Computed values

Q: What does r2SCAN+rVV10 give for B2 CoFe?
A: The volume per atom is 11.3 Å3/atom.
Experimentally, CoFe (Pm-3m) has a volume of 11.66 Å³/atom (diffraction).